Calculated properties

Compound, Space group, Case, experimental value, Method, Volume [Å3/atom]
Mn4Sb2AsP, P-3m1, -, -, SevenNet-0 (machine-learned potential), 16
NaLiB2C2, P-3m1, 3 + 3 superlattice, -, DFT (r2SCAN), 8
Zr4RuZn3, P4/mmm, -, -, DFT (r2SCAN), 18
SnTa3, Pm-3n, -, volume 18.36 Å³/atom (diffraction), DFT (LDA), 18
Al2InCa6, Immm, -, -, DFT (r2SCAN), 32
Ta2YLaO8, C2, -, -, DFT (PBEsol), 13
Hf4GaPN2, P-6m2, -, -, DFT (r2SCAN), 15
CaC2, Immm, -, CaC2 (P-1): volume 16.32 Å³/atom (diffraction), DFT (r2SCAN), 16
PdGeS4, P2/m, -, -, DFT (LDA), 19
GaPtPdMg, F-43m, -, -, DFT (r2SCAN), 15
SrTe2, I4/mcm, -, -, r2SCAN+rVV10, 35
InNi3, P63/mmc, -, -, DFT (r2SCAN), 13